{"compound": "LiSiBS4", "space_group": "I-4", "method": "DFT (r2SCAN)", "energy of formation [eV/atom]": -0.84}
{"compound": "Tm2GeTe4", "space_group": "Fd-3m", "method": "r2SCAN+rVV10", "energy of formation [eV/atom]": -1.09}
{"compound": "C32H26O2", "space_group": "P-1", "method": "r2SCAN+rVV10", "energy of formation [eV/atom]": -0.04}
{"compound": "MnAlSi", "space_group": "I4mm", "method": "DFT (r2SCAN)", "energy of formation [eV/atom]": -0.28}
{"compound": "TiGeO4", "space_group": "I-4m2", "method": "hybrid DFT (HSE06)", "remark": "doubtful: it includes the strain energy of another functional's geometry", "energy of formation [eV/atom]": -2.45}
{"compound": "GaIn4As4N", "space_group": "Imm2", "method": "DFT-PBEsol", "energy of formation [eV/atom]": -0.06}
{"compound": "Nb3Ru", "space_group": "Pm-3n", "method": "DFT (r2SCAN)", "energy of formation [eV/atom]": -0.24}
{"compound": "CaZnNI", "space_group": "Pbca", "method": "r2SCAN+rVV10", "energy of formation [eV/atom]": -0.97}
{"compound": "YSc2Au4In", "space_group": "R-3m", "method": "DFT (r2SCAN)", "energy of formation [eV/atom]": -0.77}
{"compound": "GdPoI", "space_group": "Pmmn", "method": "r2SCAN+rVV10", "energy of formation [eV/atom]": -1.43}
{"compound": "V2Pt3Pd", "space_group": "Pmm2", "method": "DFT (LDA)", "remark": "doubtful: it includes the strain energy of another functional's geometry", "energy of formation [eV/atom]": -0.50}
{"compound": "chalcopyrite NaPN2", "method": "DFT (r2SCAN)", "energy of formation [eV/atom]": -0.80}
{"compound": "La6Sn2BiTe3", "space_group": "C2/m", "method": "r2SCAN+rVV10", "energy of formation [eV/atom]": -1.49}
{"compound": "Na2CeCu2Te4", "space_group": "C2/m", "method": "r2SCAN+rVV10", "energy of formation [eV/atom]": -0.88}
{"compound": "anti-rutile Ti2N", "method": "DFT (r2SCAN)", "energy of formation [eV/atom]": -1.46, "lab value": "formation enthalpy -397.4 kJ/mol (handbook value quoted as experimental)"}
{"compound": "ScHf3", "space_group": "P63/mmc", "method": "DFT (r2SCAN)", "energy of formation [eV/atom]": 0.01}
{"compound": "MgWCo4Ga2", "space_group": "P4/mmm", "method": "DFT (r2SCAN)", "energy of formation [eV/atom]": -0.12}
{"compound": "CoNiCu4", "space_group": "P4/mmm", "method": "MACE-MPA-0 (machine-learned potential)", "energy of formation [eV/atom]": 0.07}
{"compound": "Ga4In2N2SbAs3", "space_group": "P1", "method": "hybrid DFT (HSE06)", "energy of formation [eV/atom]": -0.21}
{"compound": "NaLuS2", "space_group": "R-3m", "method": "RPBE", "energy of formation [eV/atom]": -1.77}
{"compound": "CuMgV2O7", "space_group": "P2/c", "method": "DFT (r2SCAN)", "energy of formation [eV/atom]": -2.32}
{"compound": "NaCu2RuCl8", "space_group": "P-1", "method": "r2SCAN+rVV10", "energy of formation [eV/atom]": -0.99}
{"compound": "BaNi2Sb2", "space_group": "I4/mmm", "method": "DFT-PBEsol", "energy of formation [eV/atom]": -0.57}
{"compound": "Zr4PdPtNi2Si4", "space_group": "Pm", "method": "AM05", "remark": "doubtful: it includes the strain energy of another functional's geometry", "energy of formation [eV/atom]": -0.88}